## AgVF₆ in P4₂nm, No. 102
r²SCAN results
largest atomic spin magnetic moment: 0.000 Bohr magnetons

## CCoTS in C2, No. 5
GGA-PBEsol results
largest atomic spin magnetic moment: 1.861 Bohr magnetons

## europium dihydride in Pnma, No. 62, -1.5% biaxial strain in the (001) plane
SCAN results
largest atomic spin magnetic moment: 6.615 Bohr magnetons

## MgCd2PAs in P3m1, neutral Cd vacancy (next to 3 As, 3 Cd and 1 P), 30-atom cell
LDA results
largest atomic spin magnetic moment: 0.000 Bohr magnetons

## dichromium pentafluoride in C2/c, No. 15
r²SCAN results
largest atomic spin magnetic moment: 3.701 Bohr magnetons
measured: ordered moment = 2.66 μB (for Cr, 2 K, neutron powder diffraction)

## Pb₂FeNbO₆ in Pmm2, No. 25, spins alternating (100) planes
PBEsol+U results
largest atomic spin magnetic moment: 4.079 Bohr magnetons
measured: PbFe0.5Nb0.5O3 (alloy, rhombohedral perovskite, R3): ordered moment = 2.55 μB (polycrystal, for Fe, 4.2 K, neutron diffraction)

## nickel dichloride, two-dimensional structure, on the lattice of ZnCl2
GGA-PBE results
largest atomic spin magnetic moment: 1.477 Bohr magnetons

## Hf₃VN₄ in P4/mmm, No. 123
LDA results
remark: doubtful
largest atomic spin magnetic moment: 0.108 Bohr magnetons

## NaFeO2 in C2/m, +2.4% biaxial strain in the (100) plane, other dimensions held
GGA-PBE results
largest atomic spin magnetic moment: 3.843 Bohr magnetons
energy difference ΔE with respect to the unstrained lattice: 8.323 meV per atom
average in-plane normal stress (+ tensile, − compressive): 5.496 GPa
measured: unstrained NaFeO2 (β, Pna21): ordered moment = 4.2 μB (for Fe, 290 K)

## Co3Sn2S2 in R-3m
GGA-PBE results
largest atomic spin magnetic moment: 0.358 Bohr magnetons
measured: ordered moment = 0.28 μB (for Co, roughly, at 8 K, by neutron diffraction, on co-aligned single crystals)

## ilmenite nickel titanium oxide
HSE results
remark: not the ground state
largest atomic spin magnetic moment: 1.689 Bohr magnetons
measured: ordered moment = 2.25 μB (for Ni)

## ordered Sc₀.₇₅Al₀.₂₅N in Cmmm, No. 65, neutral vacancy on the Al sublattice, 32-atom cell
r²SCAN results
largest atomic spin magnetic moment: 0.172 Bohr magnetons

## KFeS2 in C2/c, Se substituting for S, 1 in 16
LDA results
largest atomic spin magnetic moment: 2.529 Bohr magnetons

## TiNiGe in F-43m, No. 216, on the lattice of TiNiSb
WC results
largest atomic spin magnetic moment: 0.000 Bohr magnetons

## K₂VCrF₈ in P2/c, No. 13
PBE+U results
largest atomic spin magnetic moment: 2.910 Bohr magnetons

## HfTi₂VO₈ in P2, No. 3, +1% uniaxial strain along [010]
GGA-PBE results
largest atomic spin magnetic moment: 0.884 Bohr magnetons

## VGeO4 in Cmmm, 1 + 1 superlattice
GGA-PBE results
largest atomic spin magnetic moment: 0.850 Bohr magnetons

## zinc chromite in I4₁/amd, No. 141
LDA results
largest atomic spin magnetic moment: 2.608 Bohr magnetons

## CaMn₂As₂O₁₀ in Fddd, No. 70
PBE+U results
largest atomic spin magnetic moment: 3.570 Bohr magnetons

## Hf₂TiVO₈ in P-42m, No. 111
GGA-PBE results
largest atomic spin magnetic moment: 0.947 Bohr magnetons

## LiNbO3-type GaFeO₃
PBE+U results
remark: not the ground state
largest atomic spin magnetic moment: 4.219 Bohr magnetons
measured: GaFeO3 (Pna21): ordered moment = 4.5 μB (for Fe, Fe2 site)

## cobalt dibromide, two-dimensional structure, two layers, parallel, Br over a deeper Br
LDA (VWN) results
largest atomic spin magnetic moment: 2.405 Bohr magnetons

## CaMn₂As₂ in P-3m1, No. 164, +2% biaxial strain in the (0001) plane
revPBE results
largest atomic spin magnetic moment: 3.672 Bohr magnetons

## dilithium iron tetrachloride in Cmmm, No. 65
GGA-PBE results
largest atomic spin magnetic moment: 3.567 Bohr magnetons